First-principles data

Co2U3Si7 [Cmmm] by r²SCAN => ratio of the second-greatest to the greatest of the three principal plasma energies 0.83, share of sunlight that a flat surface absorbs 45 %, transmittance of daylight through a film 200 nm thick 0.00 %, plasmonic quality −ε1/ε2 at 555 nm 0.00, reflectance at 555 nm 52 %, contrast of the reflectance between polarisations at 555 nm 6 points
BaCu2O2 [I41/amd], +2% uniaxial strain along [100] by rigid-ion Morse (force field) => volume 16.3 Å³ per atom [measured: unstrained BaCu2O2 (I41/amd): volume = 16.48 Å³/atom (diffraction)]
Bi2TmO4Br [P4/mmm] by PBEsol => density of states within about 0.2 eV of the Fermi level 0.793 states/eV per atom, spin polarisation near the Fermi level -100 %, largest spin moment on one atom 1.796 μB
Al2Ca [P63/mmc] by r²SCAN => width of hyperbolic range 0.11 eV, mean interband ε2 from 800 to 2500 nm 15
nickel monoboride (NiB) [Cmcm] by r²SCAN => lattice constant a 2.916 Å, lattice constant b 7.309 Å, lattice constant c 2.966 Å, density 7.304 g/cm³, mean distance to the nearest neighbour 1.935 Å [measured: a = 2.93 Å (oC8, on the paper's own axes), density = 7.13 g/cm³ (CrB type)]
beryllium sulfide (110)/cubic zinc sulfide (110) stack by r2SCAN+rVV10 => work of separation 0.187 J/m², shortest distance across 3.32 Å, interface dipole -0.0833 eV
Au3Pd4Fe2 [C2/m] by r²SCAN => nearest neighbours (Fe–Pd) 2.65 Å, nearest neighbours (Fe–Au) 2.75 Å, nearest neighbours (Pd–Au) 2.76 Å
FeSrOSe [Pnma] by r²SCAN => field gradient Vzz (O) 3.40 ×10²¹ V/m², field gradient's asymmetry (O) 0.38, quadrupole coupling size (O) 2.10 MHz, highest NQR line (O) 0.614 MHz, field gradient Vzz (Se) -6.68 ×10²¹ V/m², field gradient's asymmetry (Se) 0.82
SnTe3 [Cmcm] by HSE06 => theoretical band gap 0.00 eV
Cu3Ti [Pmmn] by r²SCAN => formation energy -0.09 eV per atom
In2AuHf3 [P4/mmm] by r²SCAN => interband ε2 (0.5 eV) 50, interband ε2 (0.75 eV) 54, interband ε2 (1 eV) 39, interband ε2 (1.25 eV) 29, interband ε2 (1.5 eV) 21, interband ε2 (2 eV) 13
C30H28B2N2O4 [P-1] by r2SCAN + spin-orbit coupling => valence spin splitting 0.00 meV, valence spin splitting coefficient α 0.00 eV Å, conduction spin splitting 0.00 meV, conduction spin splitting coefficient α 0.00 eV Å